Computed values

BaZn(BO3)F (space group P-6), holes by HSE06 with spin–orbit coupling → thermoelectric power (TEP) at 300 K with doping of 1e+18 per cubic centimetre 672 μV K⁻¹, thermoelectric power (TEP) at 300 K with doping of 1e+19 per cubic centimetre 474 μV K⁻¹, thermoelectric power (TEP) at 300 K with doping of 1e+20 per cubic centimetre 283 μV K⁻¹, thermoelectric power (TEP) at 300 K with doping of 1e+21 per cubic centimetre 129 μV K⁻¹
BaScP2O8 (space group P-3m1), neutral O vacancy (3-fold site), 36-atom cell by PBEsol → near-Fermi-level density of states (DOS, window half-width ≈ 0.4 eV) 0.510 states/eV per atom
zinc-blende HgSe (space group F-43m), Tl substituting for Hg, 1 in 16 by PBEsol → energy of substitution 0.30 eV
monoclinic Cr2 Fe1 Se4 (space group C2/m) by r²SCAN shifted to the HSE06 gap → refractive index n for 589 nm light polarised almost normal to the a–b plane 4.36, refractive index n_b at 589 nm 4.58
YMnFe (space group Imma) by r2SCAN → enthalpy of formation 0.07 eV per atom
orthorhombic Br1 Ca1 Nd3 O4 Se2 (space group Amm2) by r²SCAN+rVV10 → atomic volume 20.3 Å^3/atom
CaLa2PtAl3Ge2 (space group Amm2) by r2SCAN → Al 3p orbital occupancy per atom 2.1, E_F-referenced center of mass of the occupied Al 3p partial DOS -3.35 eV, Ge 4s orbital occupancy per atom 1.4, E_F-referenced center of mass of the occupied Ge 4s partial DOS -8.60 eV, Ge 4p orbital occupancy per atom 3.0, E_F-referenced center of mass of the occupied Ge 4p partial DOS -2.44 eV
rhombohedral ordered Mg0.75Zn0.25Se (space group R-3m) by HISS+SOC → calculated band gap 2.06 eV
monoclinic C6 Sc1 Ti5 (space group C2/m) by r2SCAN → plasma frequency 4.59 eV, root-mean-square Fermi velocity 6.17 ×10⁵ m/s, ρ_0 × λ 15.5 ×10⁻¹⁶ Ω m², min. plasma freq. 4.50 eV, largest intraband plasma frequency 4.65 eV, best-axis ρλ 14.9 ×10⁻¹⁶ Ω m²
monoclinic Ba1 Cr1 F7 Zn1 (space group P21/c) by r²SCAN+U → avg. Bader charge (Ba) 1.77 e, avg. Bader charge (Zn) 1.52 e, avg. Bader charge (Cr) 2.05 e, avg. Bader charge (F) -0.76 e
Ga1 N1, (10-10) in-plane biaxial strain of +3%, no out-of-plane cell relaxation by PET-MAD-S 1.6 (machine-learned potential) → softest optical mode frequency at q = 0 (negative if unstable) 141.6 cm⁻¹
hexagonal Be1 Rb1 Sb1 (space group P63/mmc) by r2SCAN → enthalpy of formation -0.19 eV per atom
tetragonal Br2 I1 Sb1 Yb3 (space group P4/mmm) by r²SCAN+rVV10 → real relative permittivity (n² − k²) at 633 nm 6.3, imaginary permittivity ε″ at 633 nm 2.6
Ca1 Ga1 Ir2 Si1, (100) thin film, slab thickness of about 8 Å, indexed in the ordered cell, Ca atoms nearest the surface replaced with Eu by HSE06 → calculated band gap 0.00 eV
NbRuIrCo (space group Pmmm), -1.6% biaxial strain in the (001) plane by MACE-MPA-0 (machine-learned potential) → softest optical mode frequency at q = 0 (negative if unstable) 116.6 cm⁻¹
tetragonal Co2 Ge2 Sr1 (space group I4/mmm) by r2SCAN → plasma frequency 3.08 eV, root-mean-square Fermi velocity 4.89 ×10⁵ m/s, ρ_0 × λ 26.1 ×10⁻¹⁶ Ω m², min. plasma freq. 2.73 eV, largest intraband plasma frequency 3.70 eV, best-axis ρλ 19.8 ×10⁻¹⁶ Ω m²
trigonal Ge1 Hg1 S1 (space group P3m1) by r²SCAN+rVV10 → ∂E_g/∂p -367 meV/GPa, calculated V(dE_g/dV) 8.43 eV, calculated V(∂E_g^dir/∂V) 2.15 eV, inverse volume compressibility 23.0 GPa
orthorhombic Ag1 Ir2 La2 (space group Immm) by HSE06 → calculated band gap 0.00 eV
tetragonal Al1 Fe6 Ta1 (space group P4/mmm) by WC (remark: doubtful: it includes the strain energy of another functional's geometry) → enthalpy of formation -0.12 eV per atom
tetragonal Ge1 Li2 Pb1 S4 (space group I-42m) by GW (G0W0@r²SCAN) → calculated direct band gap 3.59 eV, quasi-particle pole strength at the valence band top 0.76, quasiparticle renormalization factor Z at the CBM 0.79, calculated band gap in the presence of spin-orbit coupling 2.68 eV, calculated minimum direct band gap with spin-orbit coupling 2.75 eV [observed: band gap = 2.41 eV]
KAu(IO3)4 (space group P1), at 300 K by r2SCAN → cubic anharmonicity of the forces at classical thermal amplitudes as a percentage of the harmonic term 16, percentage share of four-phonon interactions in the scattering of heat-conducting phonons 18, percentage contribution of tunneling to thermal conductivity 29
monoclinic Co1 Ge4 Pd3 (space group Pm) by r2SCAN → Pd-4d N(E_F) per eV per Pd atom 0.16, Co-3d N(E_F) per eV per Co atom 0.65, Ge-4s N(E_F) per eV per Ge atom 0.053, Ge-4p N(E_F) per eV per Ge atom 0.20
Mg3Cu8Sn (space group R3m) by r2SCAN → product of resistivity and electron mean free path along the least favourable axis 13.5 ×10⁻¹⁶ Ω m²
hexagonal Mn1 Sn1(10-10) surface (space group P6/mmm), half a plane of Mn1 Sn1 termination above Sn by r2SCAN → average surface energy 0.98 J/m^2, mean tensile surface stress τ (in-plane average) 0.5 N/m
tetragonal Cu1 O1 P1 Th1 (space group P4/nmm), (110) biaxial strain, ε = -2% by HSE06 → calculated band gap 0.00 eV
triclinic C15H11Cl2N3O2S (space group P-1) by r²SCAN+rVV10 → distance to the convex hull 304 meV/atom, cohesive energy per atom 5.04 eV per atom, density 1.57 g cm⁻³
MgAgGa4 (space group F-43m) by r2SCAN → shortest Ga–Ga distance 2.69 Å, first-neighbor distance r(Ag–Ga) 3.16 Å, first-neighbor distance r(Mg–Ga) 3.16 Å
cubic Cs2 I6 Pu1 (space group Fm-3m) by r²SCAN+rVV10 shifted to the HSE06 gap → n_∞ 2.16, high-frequency dielectric constant ε_∞ 4.68, refractive index at 589 nm 2.09, absorption threshold for vertical transitions at α = 1 μm⁻¹ 1.45 eV, calculated onset–gap separation (E_onset − E_gap) 0.11 eV, absorption threshold for vertical transitions at α = 10 μm⁻¹ 1.75 eV
NiCuAl (space group Imm2) by PBEsol → atomic volume 11.7 Å^3/atom
monoclinic Ca3 Se5 Si1 (space group P21) by r2SCAN → density 3.49 g cm⁻³, decomposition energy ΔE_d (compound minus competing phases) 80 meV/atom, cohesive energy per atom 4.26 eV per atom
orthorhombic Fe5 Ni1 Pt6 (space group Cmmm) by r2SCAN → Fe-3d N(E_F) per eV per Fe atom 0.48, Ni-3d N(E_F) per eV per Ni atom 0.83, Pt-5d N(E_F) per eV per Pt atom 0.20
orthorhombic Al9 Pd2 Y3 (space group Immm) by r2SCAN → electric field gradient V_zz at Pd -3.30 ×10²¹ V/m², (V_xx − V_yy)/V_zz at the Pd site 0.62, Pd quadrupolar coupling constant C_Q (absolute value) 52.7 MHz, highest nuclear quadrupole resonance frequency of palladium 14.8 MHz